DFT results

At the EAM (force field) level, Pt8NiPd in P4/m (-1.6% biaxial strain in the (001) plane) shows a V/N of 14 A^3/atom.

According to PBE0, CdPb3Te4 in Pmm2 has a V/N of 34 A^3/atom.

In the lab, MnCO3 (R-3c) shows a volume of 10.29 Å³/atom (295 K, diffraction). According to r2SCAN+U, rhodochrosite (manganese(II) carbonate) has a V/N of 10 A^3/atom.

At the DFT (PBEsol) level, Cr5Cu in P4/mmm shows a V/N of 11 A^3/atom.